Computed values

Compound	Symmetry	Case	lab value	Theory	Remark	Result
ScMg2Pt9	P4/mmm, #123	-	-	r2SCAN meta-GGA	-	L* 82; CIE a* -4; color parameter b* -8; C* value in CIELAB color space 9
ScCo3B2	P6/mmm, #191	-	volume 10.27 Å³/atom (diffraction)	r2SCAN meta-GGA	-	average volume per atom 10.1 Å³/atom
BaAuGa2	Cmcm, #63	-	-	DFT (PBEsol)	-	electronic density of states near the Fermi level (within about 0.2 eV) 0.404 states/eV per atom; Hill-averaged shear modulus GH 22.48 GPa; Hill-averaged Young's modulus 59.06 GPa; polycrystalline Poisson's ratio ν (Hill average) 0.313; aggregate compressional wave velocity VP 3.170 km s⁻¹; transverse wave speed cT in a polycrystalline solid 1.653 km s⁻¹
monoclinic ZrO2	-	F–vacancy defect pair (F_O–V_O)	-	PBE0	-	association energy (positive means attraction) for (F_O-V_O)^••• formed from F_O^• + V_O^•• -0.30 eV; association energy (positive means attraction) for (F_O-V_O)^•• formed from F_O^• + V_O^• -0.20 eV; association energy (positive means attraction) for (F_O-V_O)^• formed from F_O^• + V_O^× 0.02 eV; association energy (positive means attraction) for (F_O-V_O)^× formed from F_O^• + V_O′ 0.30 eV; association energy (positive means attraction) for (F_O-V_O)′ formed from F_O^× + V_O′ 0.33 eV
Sc6Ge2SeS3	C2/m	-	-	r2SCAN meta-GGA	-	⟨ε2^inter⟩ (800–2500 nm) 11
MgAl2	I4_1/amd, #141	-	-	r2SCAN meta-GGA	-	average atomic basin volume of magnesium from Bader analysis 6.3 Å3; average atomic basin volume of aluminum from Bader analysis 23.6 Å3
VRuSb	P6_3/mmc, #194	spin-unpolarized	-	r2SCAN meta-GGA	-	ΔHf -0.01 eV atom⁻¹
Sr2SnTe3	Immm, #71	n-type conduction	-	HSE06 + spin-orbit coupling	-	S (900 K, doping 1e+18 cm⁻³) -618 uV/K; S (900 K, doping 1e+19 cm⁻³) -420 uV/K; S (900 K, doping 1e+20 cm⁻³) -227 uV/K; S (900 K, doping 1e+21 cm⁻³) -58 uV/K
BaCoGa	P4/nmm, #129	-	-	r²SCAN+rVV10	-	L* 73; CIE a* -3; color parameter b* 7; C* value in CIELAB color space 7
PbInO(AsO4)	C2/c, #15	-	-	r2SCAN meta-GGA	-	average volume per atom 14.4 Å³/atom
Zr2W3Cr	R-3m, #166	-	-	HSE06 hybrid DFT	doubtful: it includes the strain energy of another functional's geometry	ΔHf 0.10 eV atom⁻¹
Ba3Ge2Bi3	C2/m, #12	-	-	r²SCAN+rVV10	-	L* 71; CIE a* 1; color parameter b* -3; C* value in CIELAB color space 3